Compound & Symmetry & Functional & Result & experimental value \\
\hline
ClCu$_2$F$_5$K & Cc & DFT (r2SCAN) & site magnetic moment (max.) 0.93 Bohr magnetons; magnetisation μ$_{0M}$ 0.00 T; energy by which FM order is favored over the best competing order -48 meV per magnetic atom & - \\
Ca$_5$Ge$_3$H & I4/mcm & DFT-PBE & site magnetic moment (max.) 0.06 Bohr magnetons; magnetisation μ$_{0M}$ 0.03 T; unsigned degree of spin polarisation at E$_F$ 19 %; energy by which FM order is favored over the best competing order 2 meV per magnetic atom & - \\
CaMnSi & P4/nmm & DFT-PBE & site magnetic moment (max.) 2.92 Bohr magnetons; magnetisation μ$_{0M}$ 0.00 T; unsigned degree of spin polarisation at E$_F$ 0.0 %; energy by which FM order is favored over the best competing order -50 meV per magnetic atom & ordered moment 3.27 μB (powder, for Mn, neutron diffraction) \\
CoFe$_2$Ti & F$\bar{4}$3m & DFT-PBE & site magnetic moment (max.) 2.66 Bohr magnetons; magnetisation μ$_{0M}$ 1.16 T; unsigned degree of spin polarisation at E$_F$ 28 %; energy by which FM order is favored over the best competing order 129 meV per magnetic atom & - \\